Computed values

When Cd5HgSe4Te2 in P3m1, trigonal is calculated with Stillinger-Weber (force field), the atomic volume is 30 Å3/atom.

When SrO (strontium oxide) in P63/mmc, hexagonal (under biaxial strain of +2% in the (11-20) plane) is calculated with PET-OMat-S+D3(BJ) (machine-learned potential), the atomic volume is 17 Å3/atom. In the lab, unstrained SrO (Fm-3m) shows a volume of 14.99 Å³/atom (diffraction).

We ran rev-vdW-DF2 on SiS2 in P42/nmc, tetragonal and found that its atomic volume is 21 Å3/atom. Experimentally, SiS2 (I-42d) has a volume of 21.34 Å³/atom (diffraction).

We ran HSE03 on TiAgGe2 in P4/nmm and found that its atomic volume is 17 Å3/atom.

When CoPt8 intermetallic in I4/mmm, tetragonal (under biaxial strain of +0.75% in the (001) plane) is calculated with SevenNet-0 (machine-learned potential), the atomic volume is 15 Å3/atom.

When VGeSi in P3212, trigonal is calculated with r2SCAN meta-GGA, the atomic volume is 13 Å3/atom.

When Sr2NiPdS4 in C2/m is calculated with PET-OMat-S (machine-learned potential), the atomic volume is 23 Å3/atom.

We ran r2SCAN meta-GGA on Y5Ga2Si2 (yttrium gallium silicide) in Cmce, orthorhombic and found that its atomic volume is 24 Å3/atom.

When CuInO3 (copper indium oxide) in Pnma, orthorhombic is calculated with HSE06 hybrid DFT, the atomic volume is 10 Å3/atom.

When Rh4Ni3Ag in P-4m2 is calculated with MACE-MPA-0 (machine-learned potential), the atomic volume is 13 Å3/atom.

We ran r2SCAN meta-GGA on Ca3Au8Sn3 in C2/m and found that its atomic volume is 22 Å3/atom.

When Cs4PbU3O12 (cesium lead uranium oxide) in Im-3m, cubic is calculated with r2SCAN meta-GGA, the atomic volume is 18 Å3/atom.

We ran PET-OMAD-S (machine-learned potential) on CaSnC4N4S4 in C2, monoclinic and found that its atomic volume is 17 Å3/atom.

When TlTbIn2Cl6 in R3 is calculated with r2SCAN+rVV10, the atomic volume is 30 Å3/atom.

We ran r2SCAN+U on CrTi3V2(PO4)6 in R3, rhombohedral and found that its atomic volume is 12 Å3/atom.

We ran r2SCAN meta-GGA on Sr3SiO in Imma, orthorhombic and found that its atomic volume is 26 Å3/atom. Experiment gives Sr3SiO (Pnma) a volume of 25.54 Å³/atom (diffraction).

We ran vdW-DF3-opt1 on TaNb2Co6Cu3 in Immm and found that its atomic volume is 12 Å3/atom.

When KZnAsCl6 in P312, trigonal is calculated with r2SCAN+rVV10, the atomic volume is 27 Å3/atom.

When Ba2MgTe2Cl2 in I4/mmm is calculated with BLYP, the atomic volume is 39 Å3/atom.

When In3SnGe2Sb3 in R3, rhombohedral is calculated with DFT (PBEsol), the atomic volume is 26 Å3/atom.

When Ag2Cu5 intermetallic in C2/c, monoclinic is calculated with r2SCAN meta-GGA, the atomic volume is 13 Å3/atom.

We ran r2SCAN meta-GGA on Fe3Pd5 in P4/mmm and found that its atomic volume is 14 Å3/atom.

When ilmenite CdSnO3 in R-3, rhombohedral is calculated with HSE06 hybrid DFT, the atomic volume is 13 Å3/atom.

When WC-type ZrTe (under uniaxial strain of +2.4% in the [11-20] direction) is calculated with DFT-LDA, the atomic volume is 23 Å3/atom. In the lab, unstrained ZrTe (P-6m2) shows a volume of 23.63 Å³/atom (diffraction).

We ran PET-MAD-S 1.6 (machine-learned potential) on MgHg5Se4Te2 in P3m1 and found that its atomic volume is 31 Å3/atom.

We ran r2SCAN meta-GGA on Sc2CuSi in P21/m and found that its atomic volume is 18 Å3/atom.

When V2Os3 intermetallic in I4/mmm, tetragonal is calculated with r2SCAN meta-GGA, the atomic volume is 14 Å3/atom.

When SrCaO2 (strontium calcium oxide) in I41/amd, tetragonal (under uniaxial strain of +1.5% in the [110] direction) is calculated with r2SCAN meta-GGA, the atomic volume is 16 Å3/atom.

We ran r2SCAN meta-GGA on TiPO4 in Cmcm, orthorhombic and found that its atomic volume is 11 Å3/atom. Measurements on it find a volume of 11.09 Å³/atom (diffraction).

When TaNi6In in P4/mmm is calculated with r2SCAN meta-GGA, the atomic volume is 12 Å3/atom.

When SrCuGe (strontium copper germanide) in I41md, tetragonal is calculated with r2SCAN meta-GGA, the atomic volume is 23 Å3/atom.

We ran r2SCAN+rVV10 on a chemically disordered alloy of In0.733Ru0.267Sb in F-43m, cubic and found that its atomic volume is 32 Å3/atom.